First-principles data

At the HSE06 hybrid DFT level, SrGeBr6 (R-3m) (remark: doubtful: it relaxed to a cell whose proportions differ from the given one's by over 8%) shows a computed band gap of 2.15 eV.
At the r²SCAN+rVV10 level, amorphous Sn60Ga31W9 oxide (remark: a learned potential made the glass) shows a Cahill-Pohl minimum thermal conductivity at 300 K of 0.97 W/(m K), a Cahill-Pohl minimum thermal conductivity at high temperature of 1.1 W/(m K), a longitudinal speed of sound of 5.20 km/s and a transverse speed of sound of 2.71 km/s.
At the r²SCAN+rVV10 level, Sc3AlTe6 (Cmc21) shows an energy above hull of 104 meV/atom, a cohesive energy of 4.25 eV/atom, a density of 5.33 g/cm³ and a formation energy with spin-orbit coupling of -1.099 eV/atom.
According to r2SCAN meta-GGA, a vacancy of O next to interstitial H in InGaZnO4 (P2/m) (an ordered alloy) has a metastable transition level above valence band (+2/+1) of 0.04 eV.
At the r2SCAN meta-GGA level, TlHg2InF8 (P-1) shows an energy above hull of 60 meV/atom, a cohesive energy of 3.06 eV/atom, a density of 7.38 g/cm³ and a formation energy with spin-orbit coupling of -1.998 eV/atom.
At the r²SCAN+D3(BJ)-ATM level, YAgSSe (Cmm2) (+1.5% uniaxial strain along [010]) (remark: doubtful) shows a static permittivity of 17.4.
According to HSE06 + spin-orbit coupling, the GaAs/MgS0.9375Se0.0625 interface on GaAs(110) (remark: this method failed a lab check: barrier for electrons) has an electron barrier from the first layer into the second of 0.509 eV.
At the r2SCAN meta-GGA level, Ir4PtIn5 (P4/mmm) shows a states at Fermi level with spin-orbit coupling of 0.30 per eV per atom.
At the HSE06 hybrid DFT level, Cs2TeOF4 (Cmcm) shows a computed least direct gap of 6.69 eV, a computed band gap with spin-orbit coupling of 6.57 eV and a computed least direct gap with spin-orbit coupling of 6.60 eV.
According to r2SCAN meta-GGA, HoIr2 (Fd-3m) has an interband ε2 (0.5 eV) of 82, an interband ε2 (0.75 eV) of 75, an interband ε2 (1 eV) of 67, an interband ε2 (1.25 eV) of 50, an interband ε2 (1.5 eV) of 41 and an interband ε2 (2 eV) of 36.
According to HSE06 hybrid DFT, WGeSi (P4/mmm) has a computed band gap of 0.00 eV.
According to r²SCAN + spin-orbit coupling, holes in Ba(BF4)F (Pmn21) (remark: The holes are so heavy that they may hop rather than move in bands, which the calculation assumes) has a highest power factor over relaxation time (300 K) of 8.0 ×10¹⁰ W/(m K² s), a highest power factor over relaxation time (600 K) of 6.5 ×10¹⁰ W/(m K² s) and a highest power factor over relaxation time (900 K) of 5.7 ×10¹⁰ W/(m K² s).
According to r²SCAN+U, FeRuO4 (P21/c) (at 600 K) has a lattice thermal conductivity within one 100 nm grain (a) of 5.3 W/(m K), a lattice thermal conductivity within one 100 nm grain (b) of 5.3 W/(m K) and a lattice thermal conductivity within one 100 nm grain (c) of 5.8 W/(m K).
According to r2SCAN meta-GGA, Nd2NCl2F (Ibam) (remark: 4f levels left out) has an energy above hull of 0.0 meV/atom and a density of 5.62 g/cm³.
At the N12 level, Cs2KRbPt2C4 (Cm) shows an energy of mixing from CsRbPtC2 and CsKPtC2 in the P3m1 structure of -0.050 meV/atom.
At the r2SCAN meta-GGA level, alpha-Ti (P63/mmc) (remark: metallic, and in good metals electrons carry most of the heat) shows an electronic thermal conductivity by Wiedemann Franz at 300 K of 16 W/(m K), a bulk over shear modulus of 2.19, a longitudinal sound speed of 6.41 km/s, a transverse sound speed of 3.41 km/s, a mean sound speed of 3.82 km/s, a Debye temperature of 439 K and a minimum lattice thermal conductivity of 1.1 W/(m K). In experiments on Ti (P63/mmc), the longitudinal speed of sound is 5.99 km/s (298 K), the transverse speed of sound is 3.1 km/s (iodide titanium crystal bar), the mean speed of sound is 3.499 km/s (Debye average of CRC Handbook measured speeds) and the Debye temperature is 420 K (α, calorimetric).
According to r2SCAN meta-GGA, Ba2PoO4 (I4/mmm) has an electron mass (in the ab plane) of 0.11 m_e and an electron mass (along c) of 0.57 m_e.
At the r²SCAN+U level, Tl2NiPtO6 (C2/m) shows a mean Bader basin volume (Tl) of 15.9 Å³, a mean Bader basin volume (Ni) of 8.7 Å³, a mean Bader basin volume (Pt) of 12.0 Å³ and a mean Bader basin volume (O) of 10.9 Å³.
At the HSE06 hybrid DFT level, a neutral Si vacancy (site 3 of 3) in Zr2RhPt3Si4 (P-4m2) (40-atom cell, from the pure elements) (remark: doubtful: it includes the strain energy of another functional's geometry) shows a defect formation energy of 4.00 eV.
According to r2SCAN meta-GGA, Ti3AlC (Cmcm) has a shear modulus of 109 GPa, a Young's modulus of 263 GPa, a Poisson ratio of 0.21, a density of 4.22 g/cm³, a hydrostatic bulk modulus of 148 GPa and a universal anisotropy index of 0.09. Experiment gives Ti3AlC (Pm-3m) a shear modulus of 83.4 GPa (powder), a Young's modulus of 208.9 GPa (powder), a Poisson's ratio of 0.25 (powder) and a bulk modulus of 140.4 GPa (powder).
At the a dielectric-dependent hybrid + spin-orbit coupling level, the BaTiO3/SrZr0.25Ti0.75O3 interface on SrTiO3(001) (remark: this method failed a lab check: barrier for electrons) shows an electron barrier from the first layer into the second of 0.095 eV.
At the r²SCAN+U level, CuCo2O4 (Cm) shows a largest spin moment within a sphere of 2.44 μB.
According to r2SCAN meta-GGA, a CaZrGeO5(10-2) slab (P-1) (terminated by O over O and O, from the bulk band edges) has a surface ionization energy of 8.12 eV.
According to DFT (PBEsol), bismuth replacing tellurium in Ga4SnSb2Te (I-42m) (1 in 4) has a computed gap between filled and empty levels of 0.000 eV.
According to r2SCAN meta-GGA, Ba3Au2Zn (P4/mmm) has a resistivity times mean free path along worst axis of 16.8 ×10⁻¹⁶ Ω m².
According to HSE06 hybrid DFT, BiGaO4 (Cmmm) has a computed least direct gap of 1.09 eV, a density of 8.16 g/cm³ and an energy above competing phases of 124 meV/atom.
At the r²SCAN+rVV10 level, Cd3SeS2 (Fdd2) shows a gap slope with pressure of 38.2 meV/GPa, a computed gap slope with log volume of -2.29 eV, a computed least direct gap slope with log volume of -2.29 eV and a hydrostatic bulk modulus of 59.9 GPa.
At the r²SCAN+rVV10 with HSE06 band edges level, the tetragonal SrS2(001)/tetragonal Ca4As2O(001) interface shows a valence offset (film less substrate) of -1.04 eV and a conduction offset (film less substrate) of -0.53 eV.
At the r²SCAN+rVV10 level, amorphous (Al2O3)0.418(SiO2)0.582 (remark: a learned potential made the glass) shows a harmonic heat capacity (100 K) of 0.246 J/(g K), a harmonic heat capacity (150 K) of 0.409 J/(g K), a harmonic heat capacity (200 K) of 0.551 J/(g K), a harmonic heat capacity (250 K) of 0.668 J/(g K), a harmonic heat capacity (300 K) of 0.765 J/(g K) and a harmonic heat capacity (400 K) of 0.905 J/(g K).
According to vdW-DF-cx, Ta2WB2 (P4/mbm) has a density of states within about 0.2 eV of the Fermi level of 0.225 states/eV per atom.
According to r²SCAN with HSE06 band edges, a vacancy on the magnesium sublattice in BiMgVO5 (P21/c) (in the growth that favours it most) (remark: further charges may be stable) has a formation energy with Fermi level in mid gap of 2.31 eV.
According to r2SCAN meta-GGA, Ca2Ru2Ga3 (C2/m) has an interband ε2 (3 eV) of 9.7 and an interband ε2 (5 eV) of 6.2.